With PET-OMat-S (machine-learned potential), we obtain for orthorhombic ZrSnSe2S2 (Cmmm, No. 65) (1/1 superlattice) a cell volume per atom of 26 Å3/atom. With DFT-r2SCAN, we obtain for orthorhombic BaGa2Ge2 (Cmcm, No. 63) a cell volume per atom of 24 Å3/atom. With r2SCAN+rVV10, we obtain for Na3In2Bi3 (Cmcm) a cell volume per atom of 31 Å3/atom. Calculations on trigonal Ba3Tb8C4Cl14 (P-3, No. 147) with r2SCAN+rVV10 yield a cell volume per atom of 26 Å3/atom. Calculations on c-boron monoarsenide (+2.4% strain applied along the [111] axis) with GFN1-xTB (tight binding) yield a cell volume per atom of 13 Å3/atom. In experiments on unstrained BAs (F-43m), the volume is 13.63 Å³/atom (diffraction). Calculations on trigonal Sr3CoO5 (P-3, No. 147) with DFT-r2SCAN yield a cell volume per atom of 16 Å3/atom. Calculations on Ta2VCo2Si3 (Cmcm) with DFT-PBE yield a cell volume per atom of 13 Å3/atom. Calculations on ZnBeO2 (Pna21) with DFT-PBE yield a cell volume per atom of 9 Å3/atom.